Calculated properties

When trigonal In1 Mg1 Pd1 Sn1 (No. 156) is calculated with DFT-r2SCAN, the maximum ρλ over the transport axes is 18.0 ×10⁻¹⁶ Ω m².
We ran DFT-r2SCAN on tetragonal Ca1 Ga1 In5 (No. 123) and found that its ratio of absorption cross-section to particle volume for a small sphere suspended in water at wavelengths of 400 to 700 nm is 10 μm²/μm³ and its ratio of absorption cross-section to particle volume for a small sphere suspended in water at wavelengths of 700 to 1350 nm is 2.4 μm²/μm³.
We ran DFT-PBEsol on rhombohedral Ca1 La1 S2 (No. 166) (constrained to the CaYS₂ lattice) and found that its room-temperature resistivity is 19.2 micro-ohm cm.
We ran DFT-HSE06 on rhombohedral Al4 As4 In1 Sb1 (No. 160) (biaxial ε∥ = +0.5%, (11-20) plane) and found that its calculated bandgap is 1.26 eV.
We ran DFT-HSE06 on orthorhombic B3 C1 Mo6 (No. 38) (biaxial ε∥ = -1.5%, (001) plane) and found that its V/N is 10.9 Å³/atom.
When Na2HgSnSe4 (I-42m) is calculated with HLE16, the electron effective mass m* is 0.52 m₀.
When orthorhombic As5 Ba2 In5 (No. 62) is calculated with r2SCAN+rVV10, the energy separation between the two highest valence bands is 0.00 eV.
When a native As interstitial in chalcopyrite GaAs₀.₅P₀.₅ is calculated with DFT-HSE06 (remark: further charges may be stable), the (+1/-1) defect level above the top of the valence band is 1.07 eV and the (+1/-1) defect level below the bottom of the conduction band is 0.98 eV.
We ran r2SCAN+rVV10 on monoclinic Ag1 Ba6 N2 (No. 12) and found that its NN Ba–N separation is 2.49 Å and its NN Ba–Ag separation is 3.37 Å.
We ran r2SCAN+rVV10 with HSE06 band edges on a substitutional P impurity at the S site in tetragonal Au2 S2 Sr1 (No. 141) and found that its FWHM at 300 K of the luminescence from electron capture by a centre of charge 0 is 0.30 eV.
We ran HSE06 + spin-orbit coupling on n-type carriers in triclinic As2 Se3 (No. 2) and found that its S at carrier concentration 1e+18 cm⁻³ and T = 900 K is -652 μV K⁻¹, its S at carrier concentration 1e+19 cm⁻³ and T = 900 K is -454 μV K⁻¹, its S at carrier concentration 1e+20 cm⁻³ and T = 900 K is -260 μV K⁻¹ and its S at carrier concentration 1e+21 cm⁻³ and T = 900 K is -92 μV K⁻¹.
When perovskite CsCaH₃ (No. 221) is calculated with DFT-r2SCAN, the vibrational Helmholtz energy A_vib at 50 K is 89 meV/atom, the vibrational Helmholtz energy A_vib at 100 K is 86 meV/atom, the vibrational Helmholtz energy A_vib at 200 K is 73 meV/atom, the vibrational Helmholtz energy A_vib at 298 K is 55 meV/atom, the vibrational Helmholtz energy A_vib at 600 K is -33 meV/atom and the vibrational Helmholtz energy A_vib at 1000 K is -201 meV/atom.
We ran r2SCAN+rVV10 with HSE06 band edges on a H interstitial in monoclinic Bi2 Te3 (No. 12) (growth conditions most conducive to defect formation) and found that its defect formation energy at mid-gap is 1.11 eV.
When monoclinic La4 N2 S2 Se1 (No. 12) is calculated with DFT-HSE06, the ε_inf is 6.04, the index of refraction (n) is 2.46, the n_max − n_min is 0.141, the sub-bandgap reflectance is 0.178 and the electronic contribution to the polarizability is 33.5 Å³ per formula unit.
We ran r2SCAN+U on orthorhombic Mo2 O12 Y5 (No. 31) and found that its average Y vibrational frequency ωav is 189 cm⁻¹, its average Mo vibrational frequency ωav is 248 cm⁻¹ and its average O vibrational frequency ωav is 425 cm⁻¹.
We ran DFT-HSE06 on Al7NAs6 (R3m) and found that its calculated direct gap Eg,dir is 0.761 eV.
When K2MgHfS4 (P2/m) is calculated with DFT-r2SCAN, the 3p-projected electron count per K site in the occupied bands is 6.0, the occupied K 3p band center relative to the valence band maximum is -13.25 eV, the 5d-projected electron count per Hf site in the occupied bands is 2.5, the 3p-projected electron count per S site in the occupied bands is 5.1 and the occupied S 3p band center relative to the valence band maximum is -1.85 eV.
We ran DFT-r2SCAN on tetragonal Ca1 Ni2 Ti1 (No. 123) and found that its orbital-resolved DOS at EF for Ca 3d (eV⁻¹ per Ca atom) is 0.40, its orbital-resolved DOS at EF for Ti 3d (eV⁻¹ per Ti atom) is 0.97 and its orbital-resolved DOS at EF for Ni 3d (eV⁻¹ per Ni atom) is 0.40.
We ran r2SCAN+rVV10 on Au2TeS (Cm) and found that its elastic modulus c11 is 35.8 GPa, its elastic modulus c12 is 17.0 GPa, its elastic modulus c13 is 25.2 GPa, its elastic modulus c22 is 107 GPa, its elastic modulus c23 is 32.2 GPa and its elastic modulus c33 is 47.4 GPa.
We ran r2SCAN+rVV10 shifted to the HSE06 gap on triclinic C₁₆H₂₂N₈NiO₁₀ (No. 2) and found that its 589 nm refractive index along an indicatrix axis inclined at 27° to b is 1.50, its index of refraction at 38° to the a-axis for a wavelength of 589 nm is 1.80 and its n at 589 nm along the indicatrix axis 35° from the crystallographic c axis is 1.96.
We ran DFT-r2SCAN on orthorhombic O5 Sn2 Zn1(001) surface (No. 63) (outermost layer O, subsurface SnO, from the bulk band edges) and found that its E_vac − E_VBM is 6.72 eV.
When monoclinic Ac2 Cl2 O7 Ta2 (No. 12) is calculated with DFT-r2SCAN, the electron effective mass for density of states calculations is 4.1 m₀, the 300 K effective density of conduction-band states NC is 2.1e+20 per cm³, the energy separation to the next conduction band is 0.50 eV, the hole eff. mass is 3.1 m₀, the valence-band density-of-states effective mass is 8.3 m₀ and the VB effective density of states at 300 K is 6e+20 per cm³.
We ran DFT-r2SCAN on orthorhombic Ga8 In3 (No. 71) and found that its real part of the dielectric function at 633 nm is -26 and its imaginary part of the dielectric function at 633 nm is 38.
When orthorhombic P2 W1 (No. 36) (+2% biaxial (100) strain at constant perpendicular cell length) is calculated with MACE-MPA-0 (machine-learned potential) (remark: without LO-TO splitting), the highest-frequency Γ mode without LO–TO splitting is 406 cm⁻¹. As measured, unstrained P2 W1 (Cmc21) has a highest zone-centre phonon of 550 cm⁻¹ (single crystal, Raman scattering).
When ScNi4Pb (Cmmm) is calculated with MACE-MPA-0 (machine-learned potential), the frequency of the lowest Γ-point optical mode (negative values denote imaginary frequencies) is -49.16 cm⁻¹.
We ran DFT-r2SCAN on trigonal Ba3 Nb2 O9 Zn1 (No. 164) and found that its zz component of the Zn electric-field-gradient tensor in its principal axis system is -0.43 ×10²¹ V/m², its quadrupole asymmetry parameter for zinc is 0.00, its abs(CQ) for Zn is 1.26 MHz, its Zn NQR frequency ν_NQR (highest line) is 0.377 MHz, its zz component of the Nb electric-field-gradient tensor in its principal axis system is 0.89 ×10²¹ V/m² and its quadrupole asymmetry parameter for niobium is 0.00.
When rhombohedral ordered In₀.₅Ga₀.₅Se (No. 160) is calculated with r2SCAN+rVV10, the enthalpy of formation is -0.64 eV/atom.
We ran r2SCAN+rVV10 on a cubic TaN(100)/hexagonal GdInO₃(10-10) stack (remark: this method failed a lab check: work of separation) and found that its W_sep is 2.69 J/m2.
We ran DFT-r2SCAN on orthorhombic O4 S1 Zn1(111) surface (No. 63) (outermost layer a half-occupied layer of Zn, subsurface O) and found that its position of filled surface states above the valence band edge is 0.50 eV and its isotropic surface stress f (tensile positive) is -0.4 N/m.
When tetragonal Cd1 P2 (No. 98) is calculated with DFT-r2SCAN, the largest linear electro-optic coefficient is 0.00 pm/V, the maximum n³r is 0.08 pm/V and the maximum electro-optic figure of merit n³r/ε (ε along the field) is 0.01 pm/V.
When triclinic Al1 O3 V1 (No. 1) is calculated with r2SCAN+U, the elastic modulus c11 is 313 GPa, the elastic modulus c12 is 88.2 GPa, the elastic modulus c13 is 112 GPa, the elastic modulus c22 is 310 GPa, the elastic modulus c23 is 111 GPa and the elastic modulus c33 is 262 GPa.
We ran PBE0 on orthorhombic Ca3 F2 Sn1 (No. 63) and found that its V/N is 23.1 Å³/atom.